DFT results

At the r2SCAN level, HfNbC2 (P4/mmm, tetragonal) shows a density of electronic states g(E) within roughly 0.2 eV on either side of the Fermi level of 0.282 states/eV per atom, an average electron speed at the Fermi level of 7.449 10⁵ m/s, a G_H of 211.8 GPa, a Hill Young's modulus E_H of 506.8 GPa, an elastic tensor component C11 of 547.0 GPa and an elastic tensor component C12 of 163.9 GPa. At the r2SCAN level, B2 MgAg (at 15 GPa) shows a density of electronic states g(E) within roughly 0.2 eV on either side of the Fermi level of 0.248 states/eV per atom, an average electron speed at the Fermi level of 13.71 10⁵ m/s, a Drude ħω_p (rms average over x, y and z) of 9.075 eV and a (ρλ)_avg over directions of 8.582 10⁻¹⁶ Ω m². At the PBE level, Dy2O2Te (I4/mmm) (+1.5% biaxial strain in the (001) plane, other dimensions held) shows a density of electronic states g(E) within roughly 0.2 eV on either side of the Fermi level of 2.615 states/eV per atom, a spin polarization near E_F of -94.03 %, a maximum spin magnetic moment on a single atom of 4.730 μ_B, an E_strained − E_unstrained of 4.938 meV atom⁻¹ and a mean biaxial stress (tension positive) of 2.714 GPa. According to PBEsol, hcp La (P63/mmc) (at 2 GPa) has a density of electronic states g(E) within roughly 0.2 eV on either side of the Fermi level of 1.695 states/eV per atom, a Drude ħω_p (rms average over x, y and z) of 5.798 eV, an ab-plane unscreened plasma frequency of 5.563 eV, a Drude plasma energy ħω_p along the c axis of 6.240 eV, a (ρλ)_avg over directions of 7.582 10⁻¹⁶ Ω m² and a basal-plane ρλ of 8.109 10⁻¹⁶ Ω m². According to PBEsol, A15 Nb3Ga (Pm-3n, cubic) has a density of electronic states g(E) within roughly 0.2 eV on either side of the Fermi level of 1.441 states/eV per atom. Experiment gives TiN (Fm-3m) a plasma energy of 7 eV. According to r2SCAN, rock-salt TiN (Fm-3m) has a density of electronic states g(E) within roughly 0.2 eV on either side of the Fermi level of 0.406 states/eV per atom, an average electron speed at the Fermi level of 7.320 10⁵ m/s, a Drude ħω_p (rms average over x, y and z) of 7.859 eV and a (ρλ)_avg over directions of 6.016 10⁻¹⁶ Ω m². At the LDA+SOC level, CuAl6 (R-3, rhombohedral) (constrained to the AgAl6 lattice) shows a density of electronic states g(E) within roughly 0.2 eV on either side of the Fermi level of 0.382 states/eV per atom. According to PBE, LaAgSb2 (P4/nmm, tetragonal) (remark: doubtful: the k-mesh, or the interpolation on it, may be too coarse) has a density of electronic states g(E) within roughly 0.2 eV on either side of the Fermi level of 0.273 states/eV per atom. According to PBE, Mg3S2 (R32, rhombohedral) has a density of electronic states g(E) within roughly 0.2 eV on either side of the Fermi level of 0.410 states/eV per atom. At the r2SCAN level, ordered Hf0.75Ti0.25N (P-6m2, hexagonal) shows a density of electronic states g(E) within roughly 0.2 eV on either side of the Fermi level of 0.276 states/eV per atom. According to AM05, L12 Pt3Sn has a density of electronic states g(E) within roughly 0.2 eV on either side of the Fermi level of 0.296 states/eV per atom and an average electron speed at the Fermi level of 3.162 10⁵ m/s. At the r2SCAN level, Zr4Al2CN (P-3m1, trigonal) shows a density of electronic states g(E) within roughly 0.2 eV on either side of the Fermi level of 0.381 states/eV per atom, a G_H of 98.45 GPa, a Hill Young's modulus E_H of 238.8 GPa, an elastic tensor component C11 of 265.3 GPa, an elastic tensor component C12 of 62.06 GPa and an elastic tensor component C13 of 88.10 GPa. As measured, Ni (Fm-3m) has an ordered moment of 0.62 μB (for Ni, neutron scattering). At the vdW-DF-cx level, Ni (Fm-3m) shows a density of electronic states g(E) within roughly 0.2 eV on either side of the Fermi level of 1.743 states/eV per atom, an average electron speed at the Fermi level of 2.717 10⁵ m/s, a spin polarization near E_F of -80.04 % and a maximum spin magnetic moment on a single atom of 0.621 μ_B. At the PBEsol level, L12 PtCu3 (at 3 GPa) (remark: doubtful) shows a density of electronic states g(E) within roughly 0.2 eV on either side of the Fermi level of 0.463 states/eV per atom and an average electron speed at the Fermi level of 5.167 10⁵ m/s. According to rev-vdW-DF2, AuCu3-type MgPd3 has a density of electronic states g(E) within roughly 0.2 eV on either side of the Fermi level of 1.000 states/eV per atom. According to LDA, B19 TiPt (Pmma) (on the lattice of MoPt) has a density of electronic states g(E) within roughly 0.2 eV on either side of the Fermi level of 1.021 states/eV per atom and an average electron speed at the Fermi level of 3.306 10⁵ m/s.